Computed values

- rhombohedral AsCdIZn (R3m, #160): r²SCAN+rVV10 electron effective mass in the ab plane 0.13 m0, electron effective mass along c 0.17 m0
- MoC (P-6m2), on the lattice of VC: r2SCAN meta-GGA calculated bandgap energy 0.00 eV; vs observed: unstrained MoC (NaCl type, Fm-3m): band gap 0 eV (a metal, no gap)
- PbMgCr2O8 (P-3m1): r2SCAN meta-GGA ΔH$_f$ -2.00 eV/atom
- triclinic Ag$_2$BaSe$_3$SnTe (P1, #1): r²SCAN+rVV10 energy above the ground-state hull 27 meV/atom, cohesive energy of the solid 3.63 eV/atom, density ρ 5.96 g/cm³, ΔH$_f$ (incl. SOC) -0.793 eV/atom
- BaAgSeI (R-3m): r²SCAN+rVV10 electron effective mass 0.38 m0
- CdI2-type GeI2 (P-3m1): RPBE (remark: it relaxed far from the starting structure) atomic volume 48.7 A^3/atom; vs observed: GeI2 (P-6m2): volume 32.94 Å³/atom (diffraction)
- orthorhombic neodymium chromium oxide (NdCrO$_3$) (Pnma, #62): r²SCAN+U M$_{tot}$ (excl. 4f) 0.00 μB per formula unit
- monoclinic BLaO$_6$W (001) (P2$_1$, #4): r2SCAN meta-GGA valence band maximum below the vacuum level 8.93 eV
- amorphous Sr$_{0.2}$Ti$_{0.2}$O$_{0.6}$, substitutional Zr on the Ti site, mean over sites: HSE06 hybrid DFT (remark: this method failed its lab check; a learned potential made the glass; the carrier often lies away from the defect) donor level (1+/0) above E$_v$ 0.85 eV, donor level (1+/0) below E$_c$ 3.95 eV, acceptor level (0/1-) above E$_v$ 4.06 eV, acceptor level (0/1-) below E$_c$ 0.75 eV
- CsTl2TmCl6 (R3): HSE06 hybrid DFT (remark: 4f levels left out) calculated E$_g$^dir 5.40 eV
- monoclinic manganese niobium oxide (MnNbO$_4$) (C2/m, #12): r²SCAN+U specific heat capacity at constant volume c$_V$ (T = 298 K) 0.530 J/g·K
- orthorhombic CaCuSTe$_2$Y (Cmcm, #63): r2SCAN meta-GGA electron effective mass 0.53 m0
- tetragonal intermetallic Sc$_2$NiPd (P4/mmm, #123): r2SCAN meta-GGA imaginary dielectric function ε$_2$ (interband only) at 0.5 eV 5.0, imaginary dielectric function ε$_2$ (interband only) at 0.75 eV 14, imaginary dielectric function ε$_2$ (interband only) at 1 eV 13, imaginary dielectric function ε$_2$ (interband only) at 1.25 eV 6.9, imaginary dielectric function ε$_2$ (interband only) at 1.5 eV 5.2, imaginary dielectric function ε$_2$ (interband only) at 2 eV 7.5
- rhombohedral titanium nickel silicide (TiNiSi$_4$) (R-3m, #166), -0.75% uniaxial strain along [11-20]: DFT-LDA calculated bandgap energy 0.00 eV
- CaMg3H4P4 (P2): DFT (PBEsol) electron effective mass 0.47 m0
- trigonal sodium lanthanum osmium oxide (NaLaOsO$_6$) (P312, #149): r2SCAN meta-GGA shortest Os–O bond length 1.85 Å, shortest Na–O bond length 2.29 Å, shortest La–O bond length 2.43 Å
- triclinic barium chromium sulfide (BaCr$_{10}$S$_{16}$) (P-1, #2): r2SCAN meta-GGA atomic volume 19.0 A^3/atom
- LaAuBi (P63/mmc): r²SCAN+rVV10 real relative permittivity (n² − k²) at 633 nm 8.1, ε$_2$ at 633 nm 25
- orthorhombic AtCl$_3$Tl$_4$ (Cmmm, #65): r²SCAN+rVV10 hole effective mass along the c axis 0.28 m0, hole effective mass along the a axis 0.30 m0, m*$_h$,b 1.0 m0
- BaSi/Al$_2$O$_3$: r2SCAN meta-GGA (remark: a learned potential made the glass; this method failed a lab check: effective work function on HfO₂) effective work function (EWF) 3.31 eV
- monoclinic Ag$_2$CdSSiTe$_3$ (Cm, #8): DFT (PBEsol) calculated bandgap energy 0.34 eV
- hexagonal intermetallic Ce$_3$Al (P6$_3$/mmc, #194): r2SCAN meta-GGA modulus of elasticity in tension 57 GPa
- monoclinic S$_5$SeTa$_2$W (Cm, #8), free-standing 2D crystal, 2 layers: r²SCAN+D3(BJ) cleavage energy E$_{cl}$ 0.49 J/m²
- Fr2NaYbCl6 (Fm-3m): HSE06 hybrid DFT calculated bandgap energy 3.67 eV
- hexagonal cobalt germanide (Co$_7$Ge$_4$) (P-6m2, #187): r2SCAN meta-GGA density ρ 8.66 g/cm³
- trigonal lanthanum titanium sulfide (La$_6$Ti$_3$S$_{14}$) (P3, #143): r²SCAN shifted to the HSE06 gap calculated onset–gap separation (E$_{onset}$ − E$_{gap}$) 0.00 eV, direct optical absorption onset E$_{onset}$ at 10 μm⁻¹ 1.16 eV, optical absorption coefficient for vertical transitions at a wavelength of 589 nm 3.0 per μm, theoretical maximum power conversion efficiency of a 0.5 μm thick solar cell from direct absorption 30.2 %
- Fm-3m Ag(111) on a Pnma SrZnO$_2$(001) substrate: r²SCAN+rVV10 shortest interatomic distance across the interface 2.27 Å, interfacial dipole energy 0.95 eV
- tetragonal intermetallic MgTa$_2$Ti (P4/mmm, #123): optB88-vdW lowest optical phonon frequency at Γ (imaginary shown as negative) 60.50 cm⁻¹
- monoclinic FHO$_3$PRb (P2$_1$/c, #14): r2SCAN meta-GGA Rb 4p orbital occupancy per atom 6.0, barycentre of the filled part of the Rb 4p band referenced to the valence band edge E$_v$ -7.82 eV, H 1s orbital occupancy per atom 0.4, barycentre of the filled part of the H 1s band referenced to the valence band edge E$_v$ -7.43 eV, P 3p orbital occupancy per atom 1.1, barycentre of the filled part of the P 3p band referenced to the valence band edge E$_v$ -4.67 eV
- tetragonal intermetallic MgTa$_4$Rh$_5$ (P4/mmm, #123): r2SCAN meta-GGA bulk resistivity times mean free path along the axis where the product is largest 10.8 ×10⁻¹⁶ Ω m²
- cubic In$_2$Se$_{16}$Sn$_2$Sr$_6$Zn$_3$ (I2$_1$3, #199): r²SCAN+rVV10 bulk modulus B 42 GPa
- TiRhAu (Cmcm): r2SCAN meta-GGA DOS at E$_F$ with SOC 0.58 per eV per atom